First-principles data

| Formula | Symmetry | System | Theory | Remark | Calculated band gap [eV] | experiment |
|---|---|---|---|---|---|---|
| CdSiP2 chalcopyrite | - | r2SCAN-optimized structure | DD-RSH-CAM with spin-orbit coupling | - | 2.04 | band gap = 2.2 eV |
| Ga4Se3S | C2/m | nanosheet, 2 monolayers | HISS+SOC | - | 2.78 | - |
| W3S2 | I4/mmm | - | rev-vdW-DF2 | - | 0.00 | - |
| InAl3P2As2 | Pmm2 | - | RS-DDH | - | 2.03 | - |
| CsBiSe2 | C2/c | - | HSE06 | - | 2.21 | - |
| NbPtSi | Pnma | (010) surface, 3.8 Å film | r²SCAN | - | 0.00 | - |
| W6TeS3 | Amm2 | - | SCAN | - | 0.00 | - |
| Cu2MgSiTe4 | I-42m | - | HSE06 | - | 1.64 | - |
| AgCuNiSn | P21/m | - | PBEsol | - | 0.00 | - |
| Nb11W | Immm | at 20 gigapascals | PBEsol | - | 0.00 | - |
| BaGeS2 | P21/c | - | HSE06 | - | 2.61 | - |
| GeSi3O8 | P2/m | keeping the SnSi3O8 lattice | SCAN | - | 3.58 | - |
| Pb3Y2MoO9 | P-3m1 | - | r²SCAN | - | 2.28 | - |
| BaHgAsF | P4/nmm | at 4.5 gigapascals | HSE06 | - | 0.26 | - |
| SnGe2SiS8 | P-4 | - | r²SCAN | - | 2.88 | - |
| Cd2Zn5STe6 | R3m | - | HSE06 | - | 1.13 | - |
| Pb3TeSe8 | R-3m | - | r2SCAN-L | - | 0.00 | - |
| Sc2FeRuIn2 | Amm2 | +2.4% [100] uniaxial strain | N12-SX | doubtful: the k-points may have missed a band edge, or a crossing of bands | 0.78 | - |
| CdI2-type SiS2 | - | - | HSE06+D3(BJ) | - | 2.23 | - |
| La2Cu4Sn3Ge | P-4m2 | - | HSE06 | - | 0.00 | - |
| Nd3WO6(BO3) | P63 | - | DD-r2SCANH | 4f levels left out | 5.86 | - |
| Cr3N2 | R-3c | - | r²SCAN | - | 0.00 | - |
| Sc3AuZn2 | P-3m1 | - | r²SCAN | - | 0.00 | - |
| Bi2Se2S | R-3m | - | r2SCAN+D4 | - | 0.67 | - |
| NaMgMnBr5 | C2/c | - | HSE06 | - | 4.70 | - |
| VCd3 | Pm-3m | -1.5% uniaxial strain along [110] | PBEsol+DMFT | not the ground state | 0.00 | - |
| Al2PAs | Pmn21 | +2.4% [010] uniaxial strain | evGW0@r2SCAN | - | 2.28 | - |
| ThSnS | P4/nmm | - | HSE06 | - | 0.00 | - |
| Pt3Pd3Ag3CdIn2 | Cmm2 | - | HSE06 | - | 0.00 | - |
| HfSiO4 | P-421m | - | HLE17 | - | 3.65 | HfSiO4 (amorphous): band gap = 6.0 eV |
| TiRhPtCu | P-1 | - | HSE06 | - | 0.00 | - |
| C6H18N2O10Te2V2 | P21/c | - | HSE06 | - | 4.32 | - |